Calculated properties

Within WC, tetragonal Ta5Mn4Fe [P4/mmm, No. 123] is found to have a net magnetic moment of 0.06 μB per atom.
Within r²SCAN, orthorhombic La3Ag4Zn4 [Immm, No. 71] is found to have a magnetisation of 0.022 T and a spin polarisation at Fermi level of -3 %.
Within r²SCAN, monoclinic La2ZnPtO6 [P2_1/c, No. 14] is found to have a static dielectric constant of 20.7.
triclinic C15H8Br2N2 [P-1, No. 2] was studied in r2SCAN+rVV10, where its shear modulus equals 3.3 GPa, its Young's modulus equals 9.0 GPa, its Poisson ratio equals 0.35, its density equals 1.93 g/cm³, its hydrostatic bulk modulus equals 9.0 GPa and its universal anisotropy index equals 3.6.
Within r²SCAN, Zr2Pt2Zn3 [C2/m] (remark: metallic, and in good metals electrons carry most of the heat) is found to have a bulk over shear modulus of 2.42, a longitudinal sound speed of 4.61 km/s, a transverse sound speed of 2.38 km/s, a mean sound speed of 2.66 km/s, a Debye temperature of 309 K and a minimum lattice thermal conductivity of 0.79 W/(m K).
Within rVV10, monoclinic Zn8Te3Se5 [Cm, No. 8] is found to have a volume of 25.8 Å³ per atom.
TaRhGa [P63/mmc] was studied in r²SCAN, where its elastic constant (C11) equals 340 GPa, its elastic constant (C12) equals 181 GPa, its elastic constant (C13) equals 140 GPa, its elastic constant (C33) equals 315 GPa and its elastic constant (C44) equals 29.0 GPa.
Within r²SCAN, tetragonal CdCN2 [I-42d, No. 122] is found to have a volume of 16.7 Å³ per atom. Experimentally, CdCN2 (R-3m) has a volume of 13.10 Å³/atom (diffraction).
tetragonal Al2PSb [I-42d, No. 122] (-1.6% uniaxial strain parallel to [100]) was studied in GLLB-SC, where its hole mass (harmonic mean over directions) equals 0.346 m_e.
tetragonal Ti2TaCo3 [P4/mmm, No. 123] was studied in r2SCAN with spin–orbit coupling, where its magnetic anisotropy constant equals -1.98 MJ/m³, its magnetic anisotropy energy equals -0.34 meV per magnetic atom and its spin magnetisation equals 0.52 T.
O on As's site in skutterudite CoAs3 [Im-3] (in the growth that favours it most) was studied in r2SCAN with HSE06 band edges (remark: further charges may be stable), where its formation energy with Fermi level in mid gap equals 2.02 eV.
TaNiAl [Imma] was studied in PET-OMat-S (machine-learned potential), where its shear modulus (Hill average) equals 110.8 GPa, its Young's modulus (Hill average) equals 277.0 GPa, its Poisson's ratio (Hill average) equals 0.249, its longitudinal speed of sound in a polycrystal equals 5.622 km/s, its transverse speed of sound in a polycrystal equals 3.249 km/s and its elastic Debye temperature equals 445.0 K.
orthorhombic In2Sn4Bi [Cmmm, No. 65] was studied in r²SCAN, where its interband ε2 (3 eV) equals 7.6 and its interband ε2 (5 eV) equals 2.2.
rhombohedral Li4Pt3Si [R32, No. 155] was studied in HSE06 with spin–orbit coupling, where its undoped Seebeck coefficient (a, 300 K) equals 1 μV/K, its undoped Seebeck coefficient (a, 600 K) equals 4 μV/K, its undoped Seebeck coefficient (a, 900 K) equals 5 μV/K, its undoped Seebeck coefficient (c, 300 K) equals 0 μV/K, its undoped Seebeck coefficient (c, 600 K) equals 2 μV/K and its undoped Seebeck coefficient (c, 900 K) equals 5 μV/K.
Within PET-OMAD-S+D3(BJ) (machine-learned potential), rhombohedral Ga5Al2PAs6 [R3m, No. 160] is found to have an elastic constant C44 of 32.59 GPa, a Poisson's ratio (Hill average) of 0.278, a Vickers hardness (empirical estimate) of 5.713 GPa, a longitudinal speed of sound in a polycrystal of 5.050 km/s, a transverse speed of sound in a polycrystal of 2.800 km/s and an elastic Debye temperature of 332.9 K.
Within r²SCAN, trigonal Cs2SnAs2O6 [P-3m1, No. 164] (absolute temperature 600 K) is found to have a frequency below which heat is carried in 100 nm grains (50%) of 103 cm-1 and a frequency below which heat is carried in 100 nm grains (90%) of 415 cm-1.
Within TASK, hexagonal TlCuSe [P6_3/mmc, No. 194] (in the KCuSe lattice) is found to have a calculated band gap of 0.55 eV. Measurements on TlCuSe (P4/nmm) find a band gap of 0.56 eV (polycrystal, doped, Arrhenius fit of Hall carrier density).
Holes in monoclinic MoO3 [Pc, No. 7] was studied in r2SCAN with spin–orbit coupling, where its Seebeck coefficient at 900 K (doping 1e+18 per cm³) equals 887 μV/K, its Seebeck coefficient at 900 K (doping 1e+19 per cm³) equals 688 μV/K, its Seebeck coefficient at 900 K (doping 1e+20 per cm³) equals 490 μV/K and its Seebeck coefficient at 900 K (doping 1e+21 per cm³) equals 295 μV/K.
triclinic KNaMnSe3 [P-1, No. 2] was studied in r2SCAN+rVV10, where its electrons per atom (filled shells, K 3p) equals 6.0, its band centre from the Fermi level (filled shells, K 3p) equals -13.65 eV, its electrons per atom (filled shells, Mn 3d) equals 5.4, its band centre from the Fermi level (filled shells, Mn 3d) equals -3.11 eV, its electrons per atom (filled shells, Se 4p) equals 4.8 and its band centre from the Fermi level (filled shells, Se 4p) equals -2.23 eV.
tetragonal Cu2NiO4 [I4_1/a, No. 88] was studied in r2SCAN+U, where its mean Bader charge (Cu) equals 1.20 e, its mean Bader charge (Ni) equals 1.42 e and its mean Bader charge (O) equals -0.96 e.
Within HSE06, a sheet of Pb2Bi2S5 is found to have a calculated band gap of 1.41 eV.
The (116) surface of YFe2Si2 [I4/mmm] (no spin) was studied in GGA-PBEsol, where its surface energy equals 2.16 J/m².
Within r2SCAN+rVV10, Ba2HfTaO6 [Fm-3m] is found to have a formation energy of -3.52 eV per atom.
hexagonal Ru2B3 [P6_3/mmc, No. 194] (absolute temperature 600 K) was studied in r²SCAN (remark: metallic, and in good metals electrons carry most of the heat; by r2SCAN, their part is 140 W/(m K) at 300 K; the lattice part leaves out scattering by electrons, so may be too high), where its lattice thermal conductivity (a) equals 41 W/(m K), its lattice thermal conductivity (b) equals 41 W/(m K) and its lattice thermal conductivity (c) equals 39 W/(m K).
Within r²SCAN, tetragonal NaTl2GdF6 [I4/m, No. 87] is found to have a hole mass (in the ab plane) of 4.0 m_e and a hole mass (along c) of 1.6 m_e.
Within r²SCAN, BaIrIn2 [Cmcm] (remark: metallic, and in good metals electrons carry most of the heat) is found to have an electronic thermal conductivity by Wiedemann Franz at 300 K of 20 W/(m K), a bulk over shear modulus of 1.97, a longitudinal sound speed of 3.13 km/s, a transverse sound speed of 1.72 km/s, a mean sound speed of 1.92 km/s, a Debye temperature of 192 K and a minimum lattice thermal conductivity of 0.41 W/(m K).
Within r²SCAN, ReO2 [Pbcn] is found to have a mean phonon frequency of 427 cm-1, a Debye temperature of the mean phonon frequency of 818 K, a widest phonon gap of 60 cm-1, a zero point energy of 79.3 meV/atom and an isochoric specific heat at 298 K of 0.240 J/(g K). When it is measured, the Debye temperature is 560 K (by low-temperature heat capacity, on a single crystal).
Im-3m Li(110) on Cm AlGa3N4(010) [wurtzite (11-20)] was studied in r2SCAN+rVV10 with HSE06 band edges (remark: this method failed a lab check: a barrier's change between two metals on one substrate), where its electron barrier equals 1.30 eV and its hole barrier equals 2.44 eV.
Hf3AuIn2 [P4/mmm] was studied in r²SCAN, where its formation energy equals -0.33 eV per atom.
Within r²SCAN, tetragonal MgIrPd2B [P4/mmm, No. 123] is found to have a bulk modulus of 180 GPa.
An indium-on-gallium antisite in triclinic InGa3O6 [P-1, No. 2] was studied in the study of a defect (r2SCAN, against HSE06's band edges, with one trapped carrier's self-interaction removed), where its defect's formation energy in mid-gap, under the growth that favours it equals 0.15 eV.
Within r²SCAN, a manganese-for-iridium substitution (site 3 of 3) in orthorhombic WIr2Co [Amm2, No. 38] (1-in-16 replacement) (remark: doubtful) is found to have a density of states within about 0.4 eV of the Fermi level of 0.504 states/eV per atom, a spin polarisation near the Fermi level of 7.94 %, a net spin moment of the cell of 8.17 μB and a largest spin moment on one atom of 1.378 μB.